Computed values

crystal  space group  case  functional  result  experiment
chalcopyrite LiGaTe2  I-42d  -  DFT-PBEsol  elastic modulus C44 18.40 GPa; Poisson's ratio from the Hill-averaged bulk and shear moduli 0.315; aggregate compressional wave velocity VP 3.131 km/s; vt (polycrystal) 1.626 km/s; θD from the mean sound velocity 175.6 K  -
B2NP  P3m1  -  PET-OMat-S (machine-learned potential)  elastic modulus C44 163.1 GPa; Poisson's ratio from the Hill-averaged bulk and shear moduli 0.167; empirical-model Hv 27.11 GPa; aggregate compressional wave velocity VP 11.96 km/s; vt (polycrystal) 7.560 km/s; θD from the mean sound velocity 1199 K  -
α-Ti  -  -  PET-OMAD-S (machine-learned potential)  elastic modulus C44 41.94 GPa; Poisson's ratio from the Hill-averaged bulk and shear moduli 0.309; aggregate compressional wave velocity VP 6.020 km/s; vt (polycrystal) 3.167 km/s; θD from the mean sound velocity 412.4 K  C44 46.7 GPa (hcp), Poisson's ratio 0.34 (hcp), longitudinal speed of sound 6.07 km/s (polycrystal, 295 K), transverse speed of sound 3125 m/s (298 K), Debye temperature 420 K (low-temperature value)
MoRuTaW  F-43m  -  DFT-PBEsol  elastic modulus C44 118.6 GPa; Poisson's ratio from the Hill-averaged bulk and shear moduli 0.315; aggregate compressional wave velocity VP 5.457 km/s; vt (polycrystal) 2.838 km/s; θD from the mean sound velocity 379.9 K  -
YRu2Ge2  I4/mmm  -  PET-OMAD-S (machine-learned potential)  elastic modulus C44 53.94 GPa; Poisson's ratio from the Hill-averaged bulk and shear moduli 0.318; aggregate compressional wave velocity VP 5.015 km/s; vt (polycrystal) 2.591 km/s; θD from the mean sound velocity 334.1 K  -
CoCuAl2  Fm-3m  -  DFT-PBEsol  elastic modulus C44 120.0 GPa; Poisson's ratio from the Hill-averaged bulk and shear moduli 0.309; aggregate compressional wave velocity VP 6.475 km/s; vt (polycrystal) 3.407 km/s; θD from the mean sound velocity 494.7 K  -
BiInN3Sc  I4mm  -  PET-MAD-S 1.6 (machine-learned potential)  elastic modulus C44 87.08 GPa; Poisson's ratio from the Hill-averaged bulk and shear moduli 0.265; aggregate compressional wave velocity VP 5.125 km/s; vt (polycrystal) 2.898 km/s; θD from the mean sound velocity 400.8 K  -
Nb  Im-3m  -  DFT-PBEsol  elastic modulus C44 17.77 GPa; Poisson's ratio from the Hill-averaged bulk and shear moduli 0.423; aggregate compressional wave velocity VP 5.028 km/s; vt (polycrystal) 1.839 km/s; θD from the mean sound velocity 239.6 K  C44 28.22 GPa (single crystal, 298 K), Poisson's ratio 0.397 (293 K, isotropic aggregate), longitudinal speed of sound 5068 m/s (293 K), transverse speed of sound 2.076 km/s (298 K, quasi-isotropic), Debye temperature 277 K (low-temperature limit)
CdPb2STe2  P-3m1  -  DFT (LDA)  elastic modulus C44 29.12 GPa; Poisson's ratio from the Hill-averaged bulk and shear moduli 0.314; aggregate compressional wave velocity VP 3.325 km/s; vt (polycrystal) 1.731 km/s; θD from the mean sound velocity 190.8 K  -
akimotoite (MgO3Si)  -  under 12 GPa  PET-OMAD-S (machine-learned potential)  elastic modulus C44 127.4 GPa; Poisson's ratio from the Hill-averaged bulk and shear moduli 0.261; aggregate compressional wave velocity VP 10.53 km/s; vt (polycrystal) 5.982 km/s; θD from the mean sound velocity 974.7 K  MgO3Si (akimotoite, R-3) at ambient pressure: Poisson's ratio 0.24, transverse speed of sound 5.89 km/s; MgO3Si (ilmenite structure, R-3) at ambient pressure: C44 106 GPa (298 K); MgO3Si (ilmenite, R-3) at ambient pressure: longitudinal speed of sound 10.1 km/s (298 K, isotropic average from elastic moduli), Debye temperature 943 K (from elastic constants, from room-temperature mean sound velocity)
C3HfTaW  P3m1  -  PET-OMAD-S (machine-learned potential)  elastic modulus C44 212.8 GPa; Poisson's ratio from the Hill-averaged bulk and shear moduli 0.264; aggregate compressional wave velocity VP 5.998 km/s; vt (polycrystal) 3.395 km/s; θD from the mean sound velocity 504.4 K  -
CHfNNb  I4_1md  -  PET-OMat-S (machine-learned potential)  elastic modulus C44 122.7 GPa; Poisson's ratio from the Hill-averaged bulk and shear moduli 0.250; aggregate compressional wave velocity VP 6.620 km/s; vt (polycrystal) 3.824 km/s; θD from the mean sound velocity 557.1 K  -